Computed values

We ran r2SCAN on pyrochlore Bi2Pt2O7 and found that its 2p orbital population per O atom (occupied states) is 4.9 and its VBM-referenced center of mass of the occupied O 2p partial DOS is -4.38 eV.
We ran RS-DDH on C14H14N4O4 (space group P-1, No. 2) and found that its calculated Eg is 4.60 eV.
We ran r2SCAN+rVV10 on ZnSb2O6(100) (P4_2/mnm) with a TiRu(100) (Pm-3m) overlayer and found that its minimum interfacial distance is 1.83 Å and its interface dipole barrier is -1.88 eV.
When GeF4 (space group I-43m, No. 217) is calculated with r2SCAN+rVV10, the average QTAIM atomic volume of Ge is 6.8 Å^3 and the average QTAIM atomic volume of F is 16.3 Å^3.
When PdAu2Ga6 (space group Immm, No. 71) is calculated with r2SCAN (remark: metallic, and in good metals electrons carry most of the heat), the Pugh's ductility index (B/G) is 4.35, the longitudinal wave speed cL is 3.45 km/s, the vt is 1.45 km/s, the average sound speed v_avg is 1.64 km/s, the TD is 185 K and the κph,min is 0.51 W/(m·K).
When Ba6TeS5 (space group C2/m, No. 12) (at 600 K) is calculated with r2SCAN+rVV10, the phonon frequency below which 50% of the heat is carried is 31 cm-1 and the phonon frequency below which 90% of the heat is carried is 74 cm-1.
When CaMo(PO4)2 (space group C2/m, No. 12) is calculated with r2SCAN+U, the Weiss temperature θW is -32 K.
We ran r2SCAN+rVV10 on Cu(111) (Fm-3m) with a PdSb2(111) (Pa-3) overlayer, coincidence cell 3 and found that its minimum interfacial distance is 2.38 Å and its work function difference (PdSb2 minus Cu) is -0.399 eV.
We ran PBEsol on In2Al4P5Sb (space group P3m1, No. 156) and found that its ΔEf is -0.34 eV atom⁻¹.
We ran EAM (force field) on Fe5Co2Pd (space group R3m, No. 160) and found that its volume is 11.9 Å3/atom.
When Y3ZnC (space group Pm-3m, No. 221) is calculated with r2SCAN, the Fermi-level density of states is 0.47 per eV per atom.
We ran r2SCAN on Ta2Si (space group I4/mcm, No. 140) and found that its shear elastic modulus is 124 GPa, its Young's modulus of elasticity is 315 GPa, its Poisson ratio is 0.27, its volumetric mass density is 13.5 g/cm3, its modulus of hydrostatic compression is 229 GPa and its elastic anisotropy index Aᵁ is 0.18. Experiment gives it a density of 13.54 g/cm³ (X-ray).
When Ba3Pt3Sn (space group Cmcm, No. 63) is calculated with r2SCAN, the Fermi-level density of states is 0.65 per eV per atom.
When FeSi-type RuSi (space group P2_13, No. 198) is calculated with AM05, the calculated largest gap near EF is 0.218 eV and the calculated gap between the highest occupied and lowest unoccupied levels is 0.218 eV. Measurements on it find a band gap of 0.26 eV (electrical transport).
We ran r2SCAN on SrCu2O3 (space group Pmmn, No. 59) (at 5 GPa) and found that its volume is 12.6 Å3/atom.
We ran Eliashberg theory (on r2SCAN's linear response, with PBEsol's spin-orbit correction) on Hf2SiAs3 (space group P-4m2, No. 115) and found that its electronic heat capacity coefficient calculated with r2SCAN, after any correction for spin-orbit interaction is 5.15 mJ/(mol K²), its superconducting transition temperature from anisotropic Eliashberg theory in r2SCAN, including any correction for spin-orbit coupling is 0.4 K, its electron-phonon coupling parameter λel-ph is 0.42, its Tc (isotropic Migdal–Eliashberg) is 0.3 K, its clean-limit λL (r2SCAN, SOC-corrected where applicable) is 63 nm and its r2SCAN superconducting coherence length in the clean limit, including any spin-orbit correction is 1796 nm.
When CaRhN (space group P4_2/mmc, No. 131) is calculated with r2SCAN (remark: metallic, and in good metals electrons carry most of the heat), the Pugh's ductility index (B/G) is 2.04, the longitudinal wave speed cL is 5.78 km/s, the vt is 3.15 km/s, the average sound speed v_avg is 3.51 km/s, the TD is 413 K and the κph,min is 1.1 W/(m·K).
We ran r2SCAN+rVV10 on Ca8AuSb5 (space group I-4) and found that its hole effective mass mh* in the (001) plane is 0.85 m_e and its hole effective mass along c is 0.98 m_e.
We ran PBEsol on Ti2FePd9 (space group P4/mmm, No. 123) and found that its bulk modulus B0 is 204 GPa.
When BaCm(CO3)2F (space group R-3m, No. 166) is calculated with r2SCAN, the ΔE_hull is 0.0 meV per atom, the atomization energy per atom is 6.19 eV atom⁻¹, the volumetric mass density is 6.26 g/cm3, the total moment μ_tot is 0.00 μB per formula unit and the DFT+SOC formation energy is -2.637 eV atom⁻¹.
When the 155Gd Mössbauer spectrum of CaGdGa3O7 (space group Cmm2) is calculated with r2SCAN, the Gd isomer shift relative to the SmPd3 source is 0.58 mm/s, the quadrupole coupling eQV_zz at the Gd site is -10.75 mm/s, the main component Vzz of the EFG tensor at Gd is -24.4 ×10²¹ V/m² and the EFG asymmetry parameter η at the Gd site is 0.02.
When C15 CaIr2 (space group Fd-3m) is calculated with r2SCAN, the volumetric mass density is 13.21 g/cm3, the atomization energy per atom is 5.97 eV atom⁻¹ and the density of states at the Fermi level is 0.609 per eV per atom.
When Ca2AuZnN (space group P2_1/m, No. 11) is calculated with r2SCAN, the elastic tensor component C44 is 38.4 GPa, the elastic tensor component C55 is 28.4 GPa, the elastic tensor component C66 is 30.6 GPa, the elastic tensor component C15 is 3.4 GPa, the elastic tensor component C25 is -13.3 GPa and the elastic tensor component C35 is 9.9 GPa.
We ran r2SCAN+rVV10 on C10H15N5O2 (space group P-1, No. 2) and found that its conduction-band effective mass is 16.00 m_e.